DFT results

| Compound | Space group | System | expt. | Functional | Remark | Result |
|---|---|---|---|---|---|---|
| D019 Fe3Ga | P63/mmc | +1.5% biaxial strain in the (0001) plane | unstrained Fe3Ga (Pm-3m): volume 12.67 Å³/atom (diffraction) | GAM | - | volume 13 Å³/atom |
| Sr2CdI6 | P-31m | - | - | DFT-HSE06 | - | theoretical least direct gap 3.41 eV; theoretical band gap with spin-orbit coupling 3.13 eV; theoretical least direct gap with spin-orbit coupling 3.13 eV |
| amorphous P2O5 on 4H-SiC | - | - | - | r²SCAN with hybrid band edges | a learned potential made the glass; this method failed a lab check: barrier for electrons | electron barrier 5.32 eV |
| Ti4WRu3 | I4/mmm | - | - | DFT-PBEsol | - | bulk modulus 224 GPa |
| Cu2AuZn3 | Cmmm | - | - | DFT-r2SCAN | - | unscreened plasma energy of free electrons 8.81 eV; least unscreened plasma energy over polarisations 8.65 eV; lowest plasmon 11.40 eV; plasmonic quality −ε1/ε2 at 633 nm 1.3; sunlight absorbed by an opaque piece 19 %; daylight through a 10 nm film 33 % |
| ZnBeTe2(010) surface | Pmn21 | top layer Te, then Zn, from the bulk band edges | - | DFT-HSE06 | - | surface ionization energy 5.4 eV |
| N4S5 | P21 | - | - | rVV10 | - | lowest optical phonon at the zone centre (negative if imaginary) 41.10 cm⁻¹ |
| kröhnkite-type Na2Cd(SO4)2·2H2O | - | - | - | DFT-r2SCAN | - | hole mass (at 2° from the normal to the ab plane) 2.2 m_e; hole mass (at 2° from a) 5.0 m_e; hole mass (along b) 7.1 m_e |
| non-crystalline O0.6364La0.1818Hf0.1818 | - | O-site F, average over sites, Fermi level at the valence band maximum, referenced to the F2 and O2 molecules | - | DFT-r2SCAN | the same calculation in HSE06 failed its lab check; a learned potential made the glass | formation energy (charge +1) -3.25 eV; formation energy (charge 0) 0.53 eV; formation energy (charge -1) 4.39 eV |
| K2AcNpS4 | P2/m | - | - | DFT-HSE06 | - | theoretical least direct gap 1.89 eV |
| Mg9LaSc2 | C2/m | - | - | DFT-r2SCAN | - | density of states within about 0.4 eV of the Fermi level 0.830 states/eV per atom |
| BiCuCr2O8 | I-4m2 | - | - | r²SCAN+U | - | electron mass (in the ab plane) 3.0 m_e; electron mass (along c) 0.84 m_e |